La2Co5Si4 (space group Fmmm)
functional: DFT-r2SCAN
volume per atom: 16 Å³ per atom

Sc2InGe (space group P2_1/m)
functional: DFT-r2SCAN
volume per atom: 22 Å³ per atom

ordered GeS0.2Se0.6Te0.2 (space group R3m), at 6 GPa
functional: MACE-MPA-0 (machine-learned potential)
remark: doubtful: this method may have relaxed the cell to another structure than the given one
volume per atom: 21 Å³ per atom

Li8Ag5 (space group I-43m)
functional: DFT-r2SCAN
volume per atom: 17 Å³ per atom

Mo4Ir3Pt (space group Fmm2)
functional: DFT-PBEsol
volume per atom: 15 Å³ per atom

rhombohedral Lu6MoO12, uniaxial strain ε = -3% along [0001]
functional: PET-OMat-S+D3(BJ) (machine-learned potential)
volume per atom: 12 Å³ per atom

ordered Gd3Ta0.75Nb0.25O7 (space group C2/m)
functional: DFT-r2SCAN
volume per atom: 14 Å³ per atom

scheelite-type SrZnF4
functional: SevenNet-l3i5 (machine-learned potential)
volume per atom: 15 Å³ per atom
measured: volume 14.42 Å³/atom (diffraction)

Na3Y2MnSe6 (space group C2/m)
functional: DFT-r2SCAN
volume per atom: 24 Å³ per atom

Cs3CeU2Te6 (space group C2/m)
functional: r²SCAN+rVV10
volume per atom: 42 Å³ per atom

Fe2Be (space group Cmcm)
functional: DFT-PBEsol
volume per atom: 10 Å³ per atom

SiTe2 (space group P2_1/c)
functional: DFT (LDA)
volume per atom: 31 Å³ per atom

Gd2S3-type Sc2O3 (space group Pnma)
functional: r²SCAN+D3(BJ)-ATM
volume per atom: 10 Å³ per atom
measured: Sc2O3 (Ia-3): volume 11.89 Å³/atom (296 K, diffraction)

Ba2La2O5 (space group P2_1/c)
functional: DFT-r2SCAN
volume per atom: 18 Å³ per atom

inverse Heusler Mn2CoSi
functional: DFT-r2SCAN
volume per atom: 11 Å³ per atom

Ba6Al4(B6O13)(B6O14)(BO3)2 (space group P-1)
functional: B3LYP
volume per atom: 13 Å³ per atom
measured: volume 12.44 Å³/atom (290 K, diffraction)